monoclinic Pb3TiO5 [#4] / r2SCAN meta-GGA / static dielectric constant 19
triclinic BaCo(SO4)2 [#2] / r2SCAN+U and HSE06 / static dielectric constant 9
rhombohedral Y2SeF4 [#166] / r2SCAN meta-GGA / static dielectric constant 16
trigonal Mg2Hf(CN2)N2 [#164] / r2SCAN meta-GGA / static dielectric constant 26
LaTaON2 [P21/c] / r2SCAN meta-GGA / static dielectric constant 257; vs expt.: LaTaON2 (alloy, C2/m): static permittivity = 200
rhombohedral Cs2AuI [#166] / GGA-PBEsol / static dielectric constant 6
orthorhombic Lu8Zr5O22 [#38] / r2SCAN0 / static dielectric constant 10
tetragonal sodium cadmium orthophosphate (NaCdPO4) [#82], +3% biaxial strain in the (100) plane, other dimensions held / GGA-PBEsol / static dielectric constant 6
orthorhombic SrY2S4 [#62] / r2SCAN meta-GGA / static dielectric constant 16
rhombohedral SrLaPSe [#160], +1.6% biaxial strain in the (0001) plane, other dimensions held / GGA-PBEsol (remark: doubtful) / static dielectric constant 21
CaHPO4·2H2O [Cc] / r2SCAN and r2SCAN+rVV10 / static dielectric constant 6
orthorhombic Sr2PdO4 [#55] / r2SCAN meta-GGA / static dielectric constant 13
triclinic C8HCsN4O2 [#2] / r2SCAN and r2SCAN+rVV10 / static dielectric constant 5
SrAl2SiO3N2 [P212121] / r2SCAN meta-GGA / static dielectric constant 11
SrCaGa4O8 [P21] / r2SCAN meta-GGA / static dielectric constant 9
tetragonal AgZnAsO4 [#82] / r2SCAN meta-GGA / static dielectric constant 8